{"formula": "PuBe13 (NaZn13 type, Fm-3c, 112 atoms per cell, polycrystal, X-ray diffraction)", "source": "measured", "volume of the conventional unit cell": "1084 Å³, or 9.68 Å³ per atom"}
{"formula": "CsB3O5 (P212121, 36 atoms per cell, diffraction)", "source": "measured", "volume of the conventional unit cell": "485.5 Å³, or 13.49 Å³ per atom"}
{"formula": "Cr5S6 (P-31c, Z = 2, diffraction)", "source": "measured", "volume of the conventional unit cell": "356.7 Å³, or 16.21 Å³ per atom"}
{"formula": "PtI4 (Pbca, Z = 8, diffraction)", "source": "measured", "volume of the conventional unit cell": "1392 Å³, or 34.80 Å³ per atom"}
{"formula": "BaCr2As2 (ThCr2Si2 type tetragonal, I4/mmm, Z = 2, 2 K, powder neutron diffraction)", "source": "measured", "volume of the conventional unit cell": "212.3 Å³, or 21.23 Å³ per atom"}
{"formula": "C9H6F2 (P-1, Z = 2, 183 K, diffraction)", "source": "measured", "volume of the conventional unit cell": "353.8 Å³, or 10.41 Å³ per atom"}
{"formula": "USbAs (P4/nmm, 6 atoms per cell, diffraction)", "source": "measured", "volume of the conventional unit cell": "145.9 Å³, or 24.32 Å³ per atom"}
{"formula": "C10H12N4O5S (P1, 32 atoms per cell, 293 K, diffraction)", "source": "measured", "volume of the conventional unit cell": "306.3 Å³, or 9.57 Å³ per atom"}
{"formula": "H2O (ice IX, P41212, 36 atoms per cell, 110 K)", "source": "measured", "volume of the conventional unit cell": "309.4 Å³, or 8.59 Å³ per atom"}
{"formula": "CuH6C6N2O4 (C2/c, Z = 4, 295 K, diffraction)", "source": "measured", "volume of the conventional unit cell": "768.8 Å³, or 10.12 Å³ per atom"}
{"formula": "Fe3Ge (P63/mmc, 8 atoms per cell, diffraction)", "source": "measured", "volume of the conventional unit cell": "97.69 Å³, or 12.21 Å³ per atom"}
{"formula": "LiTl (cP2, Pm-3m, Z = 1)", "source": "measured", "volume of the conventional unit cell": "40.35 Å³, or 20.18 Å³ per atom"}
{"formula": "Na4ZnP4H16C2N2O16 (P-1, Z = 1, diffraction)", "source": "measured", "volume of the conventional unit cell": "423.3 Å³, or 9.41 Å³ per atom"}
{"formula": "ErMg2 (P63/mmc, 12 atoms per cell, diffraction)", "source": "measured", "volume of the conventional unit cell": "302.4 Å³, or 25.20 Å³ per atom"}
{"formula": "SrO (Fm-3m, 8 atoms per cell, diffraction)", "source": "measured", "volume of the conventional unit cell": "137.4 Å³, or 17.18 Å³ per atom"}
{"formula": "BaCoP2O7 (P-1, Z = 2, diffraction)", "source": "measured", "volume of the conventional unit cell": "280.1 Å³, or 12.73 Å³ per atom"}